Computed values

trigonal RaPdPoO6 [No. 149] | r²SCAN | cell volume per atom 16.7 Å3/atom
rhombohedral lanthanum bismuth oxide (LaBiO3) [No. 166] | r²SCAN+U | cell volume per atom 18.3 Å3/atom
orthorhombic Li2GeSeS2 [No. 36] | r²SCAN | cell volume per atom 21.6 Å3/atom
rhombohedral WSTe [No. 160], +1% (0001) biaxial strain | r²SCAN+rVV10 | cell volume per atom 22.0 Å3/atom
monoclinic NaNiO2, +0.75% (001) biaxial strain | LDA | cell volume per atom 9.4 Å3/atom [experimental value: unstrained NaNiO2 (C2/m): volume 9.98 Å³/atom (diffraction)]
rhombohedral vanadium selenide (VSe2) [No. 160], under 0.5 GPa pressure | r²SCAN+D3(BJ) | cell volume per atom 20.0 Å3/atom
RbTl4I5 [Immm] | r²SCAN+rVV10 | cell volume per atom 43.3 Å3/atom
orthorhombic AgCu2Bi intermetallic [No. 59] | HSE06 | cell volume per atom 18.1 Å3/atom
Rh2S3 [Pbcn] | LAK | cell volume per atom 16.6 Å3/atom [experimental value: volume 15.54 Å³/atom (diffraction)]
monoclinic Mg4HgPbSe4Te2 [No. 8] | r²SCAN | cell volume per atom 30.7 Å3/atom
triclinic ruthenium vanadium oxide (Ru2VO7) [No. 2] | r²SCAN+rVV10 | cell volume per atom 10.4 Å3/atom
C10H15N5O4 [P21] | r²SCAN+rVV10 | cell volume per atom 8.2 Å3/atom